DFT results

rocksalt sodium fluoride (NaF) (space group Fm$\bar{3}$m) by DFT (PBEsol) -> coefficient of linear expansion at room temperature averaged over the three principal axes 31.93 ppm/K, Grüneisen constant γ at room temperature 1.576, heat capacity at room temperature under constant pressure 47.22 J/(mol K), entropy S at T = 298.15 K 51.20 J/(mol K) [experiment: linear thermal expansion coefficient = 33.5 10⁻⁶/K (cubic, single crystal), Grüneisen parameter = 1.5 (NaCl structure, high-temperature limit), heat capacity = 46.9 J/(mol K) (300 K), standard entropy = 51.3 J/(mol K) (villiaumite)]
orthorhombic manganese phosphide, double counting: fixed, kelvin: 600 by PBEsol+DMFT at 600 K with a fixed double counting, paramagnetic -> charge gap of the paramagnetic DMFT solution 0.0 eV, ratio of the DMFT effective mass to the band mass 2.3, DMFT Sommerfeld coefficient C$_{el}$/T per formula unit 14.0 mJ/(mol K²), maximum single-axis long-lived local moment of the paramagnetic phase from DMFT 1.1 Bohr magnetons, largest equal-time local moment along one axis in DMFT 2.19 Bohr magnetons [experiment: MnP (Pnma): band gap = 0 eV (a metal, no gap), Sommerfeld coefficient = 8.3 mJ/(mol K²) (roughly)]
SnAs (space group I4mm) by r²SCAN with the coupling to phonons -> linear specific heat coefficient at the r2SCAN level 1.69 mJ/(mol K²) [experiment: SnAs (Fm-3m): Sommerfeld coefficient = 2.66 mJ/(mol K²) (from 0.4 to 6 K, by thermal relaxation calorimetry, on a crystal)]
cubic Ti$_3$Sb by DFT (PBEsol) -> lowest Γ-point phonon frequency excluding acoustic modes (imaginary reported as negative) 97.48 cm^-1, coefficient of linear expansion at room temperature averaged over the three principal axes 9.490 ppm/K, Grüneisen constant γ at room temperature 1.552, heat capacity at room temperature under constant pressure 99.48 J/(mol K), entropy S at T = 298.15 K 130.76 J/(mol K)
SrRh$_2$P$_2$ (space group I4/mmm) by DFT (PBEsol) -> lowest Γ-point phonon frequency excluding acoustic modes (imaginary reported as negative) 98.99 cm^-1, coefficient of linear expansion at room temperature averaged over the three principal axes 11.69 ppm/K, Grüneisen constant γ at room temperature 1.437, heat capacity at room temperature under constant pressure 117.70 J/(mol K), entropy S at T = 298.15 K 158.45 J/(mol K)
Ti$_3$O (space group P$\bar{3}$1m) by PET-MAD, harmonic (on a structure that the potential relaxed and DFT didn't) -> upper-to-lower edge frequency ratio of the lowest phonon band gap (machine-learning potential, 1 if no gap) 1.12, zero-point vibrational energy (ZPVE) from a machine-learning interatomic potential 52.6 meV per atom, MLIP vibrational entropy S$_{vib}$ at 298 K 84.8 J/(mol K), MLIP harmonic C$_V$(298 K) 84.4 J/(mol K)
ZnGa$_2$GeN$_4$ (space group I$\bar{4}$) by PBEsol, quasi-harmonic to first order, at constant pressure, with the electrons' part, if any -> molar heat capacity C$_p$ at room temperature using the PBEsol functional 143.2 J/(mol K)
niobium phosphide (NbP) (space group P$\bar{6}$m2) by PET-OMAD-S (machine-learned potential) -> coefficient of linear expansion at room temperature averaged over the three principal axes 7.355 ppm/K, Grüneisen constant γ at room temperature 1.626, heat capacity at room temperature under constant pressure 43.72 J/(mol K), entropy S at T = 298.15 K 44.94 J/(mol K)
TiSiSe (space group P4/nmm) by PET-OMAD-S (machine-learned potential) -> lowest Γ-point phonon frequency excluding acoustic modes (imaginary reported as negative) 131.5 cm^-1, coefficient of linear expansion at room temperature averaged over the three principal axes 10.22 ppm/K, CTE perpendicular to c at room temperature 11.75 ppm/K, linear expansion coefficient α$_{∥c}$ at room temperature 7.169 ppm/K, Grüneisen constant γ at room temperature 1.487, heat capacity at room temperature under constant pressure 67.53 J/(mol K)
zinc(II) selenide (ZnSe), pressure: 1 GPa by DFT (PBEsol) -> coefficient of linear expansion at room temperature averaged over the three principal axes 6.116 ppm/K, Grüneisen constant γ at room temperature 0.727, heat capacity at room temperature under constant pressure 47.36 J/(mol K), entropy S at T = 298.15 K 71.94 J/(mol K) [experiment: ZnSe (F-43m) at ambient pressure: linear thermal expansion coefficient = 7.7 10⁻⁶/K, Grüneisen parameter = 0.75 (high-temperature value, thermal expansion), heat capacity = 49 J/(mol K) (300 K), standard entropy = 16.8 cal/(mol K) (298 K)]
magnesium silver antimonide (MgAgSb) (space group P4/mmm) by PET-MAD, harmonic (on a structure that the potential relaxed and DFT didn't) -> upper-to-lower edge frequency ratio of the lowest phonon band gap (machine-learning potential, 1 if no gap) 1.03, zero-point vibrational energy (ZPVE) from a machine-learning interatomic potential 20.5 meV per atom, MLIP vibrational entropy S$_{vib}$ at 298 K 133.5 J/(mol K), MLIP harmonic C$_V$(298 K) 72.6 J/(mol K)
NaCl-type barium sulphide (BaS) by DFT-LDA -> average high-frequency dielectric constant 5.152, coefficient of linear expansion at room temperature averaged over the three principal axes 11.65 ppm/K, Grüneisen constant γ at room temperature 1.392, heat capacity at room temperature under constant pressure 48.64 J/(mol K), entropy S at T = 298.15 K 77.24 J/(mol K), isotropically averaged refractive index n(λ → ∞) 2.270 [experiment: electronic permittivity = 4.64 (rock-salt), linear thermal expansion coefficient = 12 10⁻⁶/K (cubic, 298 to 1273 K), heat capacity = 49.37 J/(mol K) (298 K), standard entropy = 78.2 J/(mol K) (298.15 K, evaluated compilation), refractive index = 2.155 (B1, rock salt, at 589 nm)]